Within LDA, cubic perovskite CsCaF3 (Pm-3m) is found to have a theoretical bandgap of 7.2 eV.

SrGa4 (I4/mmm) was studied in PBE, where its calculated density equals 5.58 g cm⁻³, its decomposition energy ΔE<sub>d</sub> (compound minus competing phases) equals -49 meV per atom, its cohesive energy of the solid equals 2.84 eV per atom and its N(E<sub>F</sub>) equals 0.24 per eV per atom.

Within PBE, potassium ferrite (#122) is found to have a calculated density of 3.27 g cm⁻³, a decomposition energy ΔE<sub>d</sub> (compound minus competing phases) of -106 meV per atom and a cohesive energy of the solid of 4.53 eV per atom.

The (001) surface of ZnNiSb2F16 (P21/c) was studied in r2SCAN+rVV10, where its surface electron affinity at the semilocal level equals 9.44 eV and its depth of the valence band maximum below the vacuum level in semilocal DFT equals 11.15 eV.

Within r2SCAN, Nb<sub>4</sub>Ag<sub>2</sub>O<sub>11</sub> (#2) is found to have a theoretical bandgap of 2.5 eV. In the lab, Nb4Ag2O11 (R3c) shows a band gap of 3.1 eV.

Within r2SCAN+rVV10, indium(I) tetrafluoroborate (#215) is found to have a calculated density of 3.37 g cm⁻³, a decomposition energy ΔE<sub>d</sub> (compound minus competing phases) of 57 meV per atom and a cohesive energy of the solid of 4.76 eV per atom.

V3AsCl3 (R-3m) was studied in r2SCAN+rVV10, where its calculated density equals 4.08 g cm⁻³, its decomposition energy ΔE<sub>d</sub> (compound minus competing phases) equals 279 meV per atom and its cohesive energy of the solid equals 4.20 eV per atom.

Cs2NiBr6 (Fm-3m) was studied in r2SCAN+rVV10, where its formation energy from the elements equals -1.2 eV per atom.

a (11-20)-oriented WRuN<sub>2</sub> surface (#156) (7.1 Å thick layer) was studied in LDA, where its mean nearest-neighbour distance equals 1.965 Å, its film thickness (nucleus to nucleus) equals 5.892 Å and its closest atom–atom distance equals 1.903 Å.

IrSc<sub>2</sub> (#139) was studied in PBE, where its calculated density equals 7.69 g cm⁻³, its decomposition energy ΔE<sub>d</sub> (compound minus competing phases) equals 111 meV per atom, its cohesive energy of the solid equals 5.86 eV per atom and its N(E<sub>F</sub>) equals 0.93 per eV per atom.

Within PBE, a sheet of NiBrI is found to have a largest on-site spin moment of 1.310 μB.

Within r2SCAN, CoTi2Se4 (C2/m) is found to have a net magnetization of 0.0 Bohr magnetons per atom.

Co<sub>4</sub>Fe<sub>3</sub>Si (#139) was studied in r2SCAN, where its largest atom-resolved magnetic moment equals 3.13 μB, its volume magnetization μ<sub>0M</sub> equals 2.04 T, its absolute spin polarisation at the Fermi level equals 26 % and its lowest energy among non-FM spin configurations, referenced to FM equals 201 meV per magnetic atom.

Ni<sub>3</sub>Li<sub>3</sub>Ge<sub>2</sub> (#115) was studied in r2SCAN, where its theoretical bandgap equals 0.0 eV.

CaAl2Si2 (P-3m1) was studied in PBEsol, where its e-ph resistivity at room temperature (I ∥ ab) equals 31.77 μΩ-cm, its phonon-limited electrical resistivity ρ<sub>c</sub> at room temperature equals 61.01 μΩ-cm, its electron-phonon interaction constant lambda equals 0.199 and its electron mean free path at room temperature equals 14.98 nm.

B2 AuZn (Pm-3m) (at 10 GPa) was studied in PBEsol, where its electron-phonon interaction constant lambda equals 0.453 and its electron mean free path at room temperature equals 14.47 nm.

Within r2SCAN, Y<sub>2</sub>Se (#164) is found to have a calculated density of 5.07 g cm⁻³, a decomposition energy ΔE<sub>d</sub> (compound minus competing phases) of 1 meV per atom, a cohesive energy of the solid of 4.93 eV per atom and a N(E<sub>F</sub>) of 0.56 per eV per atom.

hcp titanium (+3% (0001) biaxial strain, out-of-plane dimension fixed) was studied in MEAM (force field), where its E<sub>strain</sub> equals 23.81 meV per atom and its mean in-plane stress σ<sub>∥</sub> (positive = tensile) equals 6.821 GPa.

GeSSe (P3m1) was studied in LDA, where its softest optical mode frequency at q = 0 (negative if unstable) equals 144.3 cm^-1.

Within r2SCAN+rVV10, thallium tetrachloroaurate (#12) is found to have a net magnetization of 0.0 Bohr magnetons per atom.

Within PBEsol, quasi-harmonic to first order, AcPrI<sub>6</sub> (#174) is found to have an average linear thermal expansion coefficient at room temperature (PBEsol) of 20.8 ppm/K and a PBEsol Grüneisen parameter γ at room temperature of 1.42.

NbAlC (P4/nmm) was studied in PBEsol (remark: without LO-TO splitting), where its top zone-centre optical mode equals 611 cm^-1.

Within r2SCAN, Ir<sub>4</sub>CrGd (#65) is found to have a calculated density of 15.90 g cm⁻³, a decomposition energy ΔE<sub>d</sub> (compound minus competing phases) of 204 meV per atom, a cohesive energy of the solid of 6.33 eV per atom and a N(E<sub>F</sub>) of 0.78 per eV per atom.

BeCs<sub>2</sub>SiO<sub>4</sub> (#5) (temperature: 300) was studied in Boltzmann equation in PET-MAD, on a structure that the potential relaxed and DFT didn't, where its mean lattice thermal conductivity κ<sub>L</sub> at room temperature (BTE, machine learning potential) equals 4.76 W/m·K, its lattice contribution to the thermal conductivity at room temperature, maximum over all directions (Boltzmann transport, machine-learnt potential) equals 12.76 W/m·K, its lowest directional lattice thermal conductivity at room temperature from the Boltzmann transport equation with a machine-learning interatomic potential equals 0.72 W/m·K, its κ<sub>ph</sub> anisotropy ratio (max/min, 300 K, MLFF + BTE) equals 17.82, its isotropic average of κ<sub>l</sub> at room temperature in the absence of isotopic disorder (MLFF-based Boltzmann transport calculation) equals 4.79 W/m·K and its mean relative phonon linewidth at room temperature (BTE, machine-learning potential) equals 4.5 %.